(C6H4O2)(C6I2F4) (P-1) by r2SCAN+rVV10 -> mh* (12° from a) 2.0 mₑ, mh* (15° from b*) 2.9 mₑ, hole eff. mass (2° from ab-plane normal) 14 mₑ
Ca2Pd4GaGe3 (P-4m2) by r2SCAN -> plasma frequency 5.09 eV, square root of the mean-square Fermi velocity 6.20 ×10⁵ m/s, electrical resistivity times electron MFP 12.2 ×10⁻¹⁶ Ω m², minimum plasma energy ħω_p 4.01 eV, Drude plasma energy (maximum over directions) 5.55 eV, ρλ along the most favorable axis 9.97 ×10⁻¹⁶ Ω m²
Y2SiO5 (Pnma) by r2SCAN -> V/N 12 Å³/atom [measured: Y2SiO5 (C2/c): volume 13.32 Å³/atom (diffraction)]
Sc2MnNiAu8 (I4/mmm) by v2-sregTM -> magnetization M 0.3 Bohr magnetons per atom
Sc2Pd3Si2 (Pbam) by r2SCAN -> N_3d(EF) of Sc in states/(eV·Sc atom) 0.42, N_4d(EF) of Pd in states/(eV·Pd atom) 0.13, N_3p(EF) of Si in states/(eV·Si atom) 0.28
antiperovskite Mg3AsN, free carriers (electrons) by HSE06 + SOC -> Seebeck coefficient (1e+18 cm⁻³ doping, 600 K) -589 uV/K, Seebeck coefficient (1e+19 cm⁻³ doping, 600 K) -392 uV/K, Seebeck coefficient (1e+20 cm⁻³ doping, 600 K) -204 uV/K, Seebeck coefficient (1e+21 cm⁻³ doping, 600 K) -67 uV/K
Y3NiAl5 (P-62m) by PBEsol -> calculated band gap 0.0 eV
CrRh2Pb (I4/mmm), under biaxial strain of -1% in the (001) plane by LDA (VWN) -> magnetization M 0.0 Bohr magnetons per atom
Ba3Mg2As4(20-1) (C2/m), outermost layer a half layer of Ba, subsurface As by r2SCAN+rVV10 -> direction-averaged surface stress (tensile positive) 0.5 N/m
Fe13Ga9 (C2/m) by r2SCAN -> volume magnetization μ0M 1.33 T, spin polarization at the Fermi level -21 %
NaMn2Cl6 (C2/m) by r2SCAN+U -> volume magnetization μ0M 0.49 T
HoFeGe2 (P21/m) by r2SCAN -> Ho 5d orbital occupancy per atom 2.2, mean energy of the filled holmium 5d states measured from the Fermi level -2.77 eV, Fe 3d orbital occupancy per atom 7.0, mean energy of the filled iron 3d states measured from the Fermi level -2.11 eV, Ge 4s orbital occupancy per atom 1.4, mean energy of the filled germanium 4s states measured from the Fermi level -9.21 eV
Sc6Pt5In (Cmmm) by r2SCAN -> N_3d(EF) of Sc in states/(eV·Sc atom) 0.57, N_5d(EF) of Pt in states/(eV·Pt atom) 0.23, N_5s(EF) of In in states/(eV·In atom) 0.034, N_5p(EF) of In in states/(eV·In atom) 0.50
HoPS (Pnma) by r2SCAN -> electron effective mass along the a axis 0.12 mₑ, electron effective mass along b 0.52 mₑ, electron effective mass me* along the c direction 23 mₑ
Ga3TeSeS (Cm), isolated sheet, 2L by LDA (remark: doubtful) -> surface ionisation energy 5.0 eV
YZnPO (R-3m), S at the P position (S_P), at the defect's most favorable μ limit by r2SCAN with HSE06 band edges (remark: further charges may be stable) -> energy of formation for net charge 0 with the electron chemical potential at the VBM 1.98 eV, energy of formation for net charge -1 with the electron chemical potential at the VBM 3.76 eV
ordered Sn0.625Si0.375 (Cm) by r2SCAN -> average nearest-neighbor distance around Sn (CN = 4) 2.689 Å
HBr phase III (Cmc21) by HSE06 -> calculated minimum vertical gap between the valence and conduction bands 5.93 eV, calculated band gap in the presence of spin-orbit coupling 5.86 eV
V2S5 (P2_1/m), under biaxial strain of +1% in the (001) plane by r2SCAN+D3(BJ) -> lowest zone-centre optic mode frequency (negative when imaginary) 55.21 cm-1
Ga4N3As (Pmn2_1), neutral Ga vacancy (V_Ga) (site 2 of 4), 32-site supercell, all Δμ = 0 relative to the elemental phases by LDA (remark: doubtful: it includes the strain energy of another functional's geometry) -> E_f 4.6 eV
NaZnPO4 (P2_1/c), Na vacancy (V_Na), at the defect's most favorable μ limit by r2SCAN with HSE06 band edges (remark: further charges may be stable) -> energy of formation for net charge 0 with the electron chemical potential at the VBM 1.39 eV, energy of formation for net charge -1 with the electron chemical potential at the VBM 3.18 eV
B2 CaHg by PBEsol -> V/N 26 Å³/atom
Y2Zr2O7 (C2/m) by r2SCAN + SOC -> spin-splitting energy ΔE (VB) 0.00 meV, coefficient α of the SOC-induced valence-band spin splitting 0.00 eV Å, conduction band spin-splitting energy 0.00 meV, linear spin-splitting coefficient of the conduction band 0.00 eV Å
InGaO glass (atomic ratio In:Ga:O = 20:20:60) by r2SCAN+rVV10 (remark: a learned potential made the glass) -> average Z*(Ga) 2.93 e, average Z*(In) 3.25 e, average Z*(O) -2.06 e
P21/m ZrTe3(001) on Pm-3m SrTiO3(100) by r2SCAN+rVV10 (remark: this method failed a lab check: work of separation) -> separation work 0.433 J/m²
C21H15BrO (Cc) by r2SCAN+rVV10 -> average Bader volume per C atom 10.7 Å3, average Bader volume per H atom 6.2 Å3, average Bader volume per O atom 19.1 Å3, average Bader volume per Br atom 38.9 Å3
Mg3FeCl8 (C2/m) by r2SCAN+U+rVV10 -> distance to the convex hull 1 meV atom⁻¹, ρ_calc 2.59 g/cm³
Hg3SSe2(010) (Cc), 19.3 Å thin film by HSE06 (remark: doubtful: it includes the strain energy of another functional's geometry) -> γ_surf 0.2 J/m²
Mg2BeCdS4 (R3m), neutral Be vacancy (V_Be) (site 1 of 2), 64-site supercell, all Δμ = 0 relative to the elemental phases by r2SCAN+rVV10 (remark: doubtful: it includes the strain energy of another functional's geometry) -> E_f 4.1 eV
EuCu (P6_3/mmc) by PBEsol (remark: without LO-TO splitting) -> highest phonon wavenumber at q = 0 (without LO–TO splitting) 218 cm-1
Rb2CeNpO6 (Fm-3m) by HSE06 -> calculated band gap 3.5 eV
FeSi4As4 (P1) by r2SCAN -> formation energy from the elements -0.1 eV per atom